Computed values

## Fe10OF19 (#38)
r2SCAN+U+rVV10 results
E_form: -2.49 eV per atom

## ZrO2 (P42/nmc), +1% uniaxial strain along [001]
HSE06+BSE results
lowest direct exciton binding energy: 0.375 eV
optical gap (lowest bright exciton): 5.459 eV
refractive index at 589 nm including excitonic effects: 2.335
experiment: ZrO2 (tetragonal, P42/nmc): refractive index 2.05 (film, visible region, approximate)

## SnIrTi (#8)
r²SCAN results
E_hull: 0.0 meV/atom
cohesive energy E_c: 5.75 eV per atom
crystallographic density D_x: 10.58 g/cm3
formation energy with SOC: -0.719 eV per atom

## layered LiFeSO5H
r2SCAN+U results
remark: One compound that might be among its lowest competing phases, Fe7S8 (from the Materials Project, space group P3_121, with 45 atoms in its primitive cell), went uncalculated, so the energy above the hull may be too low
E_hull: 0.0 meV/atom

## GaBiLu2S6 (#11)
r2SCAN+rVV10 results
mean Lu Bader volume: 13.6 Å3
mean Bi Bader volume: 22.6 Å3
mean Ga Bader volume: 13.0 Å3
mean S Bader volume: 29.3 Å3

## NbPt3 (Pmmn), (010) surface, ending in NbPt over 2 Pt
r²SCAN results
work function Φ: 4.13 eV

## Cs2RbInP2 (Ibam), Sn on In's site, in the growth that favours it most
r2SCAN+rVV10 with HSE06 band edges results
remark: further charges may be stable
defect formation energy at the valence band maximum (q = +1): -0.70 eV
defect formation energy at the valence band maximum (q = -1): 2.74 eV

## In2CaSr2As4 (#12)
r2SCAN+rVV10 results
electron DOS mass m_de: 0.53 m_0
effective DOS N_c (T = 300 K): 9.8e+18 per cm³
energy separation between the two lowest conduction bands: 0.73 eV
m_h*: 0.58 m_0
hole DOS mass m_dh: 1.1 m_0
hole effective density of states (Nv) at 300 K: 2.8e+19 per cm³

## Rb2RuF8 (C2/m)
r²SCAN results
hole DOS mass m_dh: 23 m_0

## VP2O6 (C2/c)
r2SCAN+U results
E_hull: 16 meV/atom
crystallographic density D_x: 3.30 g/cm3

## Ti2Pt2AlSb (I-42d), gap: HSE06, wavelength: 365, period: 100, width: 30, height: 150
Meep, on PBEsol with the gap of HSE06 results
wire-grid extinction ratio (ER) at λ = 365 nm: 36.3 dB
365 nm transmittance as a wire-grid polarizer: 65 %

## ReVSe3Te (#6)
vdW-DF results
density of states within about 0.2 eV of the Fermi energy: 0.421 states/eV per atom

## SrCa3Ru4O12 (Pm)
r²SCAN results
remark: metallic, and in good metals electrons carry most of the heat
bulk-to-shear modulus ratio: 2.36
longitudinal elastic wave velocity (v_l): 7.22 km s⁻¹
shear wave velocity: 3.76 km s⁻¹
average sound velocity: 4.20 km s⁻¹
characteristic Debye temperature Θ: 553 K
κ_min: 1.6 W m-1 K-1

## ScZrP2 (P4/mmm)
PBEsol results
volume per atom: 18.0 Å³/atom

## H3OSbF6 (#199)
r2SCAN+rVV10 results
incompressibility: 26 GPa

## Pb3NiLu5 (#193)
r²SCAN results
absorptive part of the interband relative permittivity at 0.5 eV: 57
absorptive part of the interband relative permittivity at 0.75 eV: 41
absorptive part of the interband relative permittivity at 1 eV: 26
absorptive part of the interband relative permittivity at 1.25 eV: 22
absorptive part of the interband relative permittivity at 1.5 eV: 20
absorptive part of the interband relative permittivity at 2 eV: 19